First-principles data

DFT (r2SCAN) run on Ca2LaIr2 (space group No. 71) finished: E_hull = 59 meV per atom, cohesive energy per atom = 4.95 eV per atom, DOS(E_F) = 0.48 per eV per atom, unenhanced Sommerfeld coefficient γ = 5.60 mJ/(mol K²), crystal density = 8.24 g/cc, SOC-corrected formation energy = -0.459 eV per atom
DFT (r2SCAN) run on Ni20AlB14 (space group No. 225) finished: E_hull = 32 meV per atom, cohesive energy per atom = 5.52 eV per atom, DOS(E_F) = 0.62 per eV per atom, unenhanced Sommerfeld coefficient γ = 51.1 mJ/(mol K²), crystal density = 7.59 g/cc
PBEsol+DMFT run on YZrPtPd (space group No. 216) finished: Sommerfeld parameter γ = 6.944 mJ/(mol K²)
PBEsol+DMFT run on Ru2Rh3Ag3 (space group No. 25) finished: Sommerfeld parameter γ = 45.312 mJ/(mol K²)
r2SCAN+rVV10 run on glassy In-Ge-Sn-Si-O (cation ratio In:Ge:Sn:Si = 57:22:13:8) (remark: a learned potential made the glass) finished: vibrational entropy at 300 K = 2.44 k_B per atom, E_ZPE = 69.9 meV per atom
DFT (r2SCAN) run on Ti2MnCo (space group No. 123) finished: E_hull = 0.0 meV per atom, cohesive energy per atom = 4.62 eV per atom, DOS(E_F) = 0.29 per eV per atom, unenhanced Sommerfeld coefficient γ = 2.72 mJ/(mol K²), crystal density = 6.69 g/cc
r2SCAN+U run on Ba2FeReO6 (space group No. 139) finished: E_hull = 0.0 meV per atom, DOS(E_F) = 0.28 per eV per atom, unenhanced Sommerfeld coefficient γ = 6.6 mJ/(mol K²), crystal density = 7.59 g/cc, SOC-corrected formation energy = -2.485 eV per atom; vs experiment: Ba2FeReO6 (Fm-3m): Sommerfeld coefficient = 23.1 mJ/(mol K²) (from 2 to 16 K, by relaxation calorimetry, on a polycrystal)
DFT (r2SCAN) run on LiThRhGe2 (space group No. 119) finished: E_hull = 0.0 meV per atom, cohesive energy per atom = 4.93 eV per atom, DOS(E_F) = 0.59 per eV per atom, unenhanced Sommerfeld coefficient γ = 7.00 mJ/(mol K²), crystal density = 8.86 g/cc, SOC-corrected formation energy = -0.787 eV per atom
PET-OMAD-S (machine-learned potential) run on GaB4P4Sb (space group No. 44) finished: minimum optical phonon frequency ω_min at the Γ point (imaginary modes negative) = 91.12 cm⁻¹, direction-averaged CLTE at 300 K = 2.716 10⁻⁶/K, average Grüneisen parameter at 300 K = 0.511, heat capacity at 300 K under constant pressure = 176.2 J/(mol K), S at 298.15 K = 169.6 J/(mol K)
DFT (r2SCAN) run on Li4Ba (space group No. 194) finished: E_hull = 0.0 meV per atom, cohesive energy per atom = 1.67 eV per atom, DOS(E_F) = 0.62 per eV per atom, unenhanced Sommerfeld coefficient γ = 7.30 mJ/(mol K²), crystal density = 1.78 g/cc
r2SCAN+rVV10 run on Cr4VTe8 (space group No. 164) finished: E_hull = 36 meV per atom, cohesive energy per atom = 3.51 eV per atom, DOS(E_F) = 0.30 per eV per atom, unenhanced Sommerfeld coefficient γ = 9.2 mJ/(mol K²), crystal density = 6.47 g/cc, SOC-corrected formation energy = -0.438 eV per atom
DFT (r2SCAN) run on Sr2Zn4GaAl3 (space group No. 115) finished: E_hull = 52 meV per atom, cohesive energy per atom = 2.61 eV per atom, DOS(E_F) = 0.37 per eV per atom, unenhanced Sommerfeld coefficient γ = 8.7 mJ/(mol K²), crystal density = 4.75 g/cc